Computed values

hexagonal ordered W₀.₅Mo₀.₅SeS in P-6m2 by r2SCAN+D4 -> density 7.14 g/cm³, energy above competing phases 13 meV/atom
monoclinic O4 V1 W1 in C2/m by r2SCAN+rVV10 -> largest atomic moment 1.38 μB, magnetisation 0.37 T, size of the spin polarisation at Fermi level 100 %, lead of parallel spins over the best other order 14 meV per magnetic atom
monoclinic Gd1 Li1 O2 in P2₁/c by PBE -> magnetic moment 0.00 μB/atom
rhombohedral Pb1 Se2 Sn1 in R-3m, (11-20) facet, 8.7 Å thick film by r2SCAN -> surface ionization energy 4.73 eV
trigonal Cl4 S1 in P3m1 by rev-vdW-DF2 -> magnetic moment 0.00 μB/atom
La3Ni2Ga2 in Pbcm by PBE -> largest spin moment on one atom 0.000 μB
tetragonal ordered MgS₀.₅Se₀.₅ in P-4m2 by MS2 -> calculated band gap 3.47 eV
cubic H3 Rh1 Sr1 in Pm-3m by PBEsol -> formation energy -0.61 eV/atom
hexagonal Cr1 N8 Si4 W1 in P-6m2 by r2SCAN+rVV10 -> density 5.48 g/cm³, energy above competing phases 74 meV/atom, cohesive energy 6.08 eV/atom
rhombohedral Pt1 Sc1 in R-3m by LDA -> volume 16.8 Å³/atom [observed: Pt1 Sc1 (Pm-3m): volume 17.45 Å³/atom (diffraction)]
orthorhombic F4 H2 K2 Si1 in Imm2 by r2SCAN+rVV10 -> magnetic moment 0.00 μB/atom
tetragonal Ag1 Ba1 F1 Se1 in P4/nmm by the Bethe-Salpeter equation (on r2SCAN's bands) -> height of the first bright exciton above the lowest singlet 0.000 meV, separation of the lowest singlet from the first that isn't dark 0.000 meV
monoclinic Bi1 Ga2 Sb1 Te6 in Pm, 2D form, 2L by PBE+D3(BJ) -> cleavage energy 0.36 J/m2
alpha-Mg₃Sb₂, pressure: 3 GPa by PBE (remark: doubtful: the gap is so narrow that the bands may be crossed or inverted) -> calculated band gap 0.13 eV [observed: Mg3Sb2 (hexagonal, P-3m1) at ambient pressure: band gap 0.82 eV]
Rb2CuSbCl6 in Fm-3m by r2SCAN+rVV10 -> density 3.54 g/cm³, energy above competing phases 19 meV/atom, cohesive energy 3.13 eV/atom
monoclinic Ca1 Na1 O10 P1 Si1 Ti2 in C2 by r2SCAN -> magnetic moment 0.00 μB/atom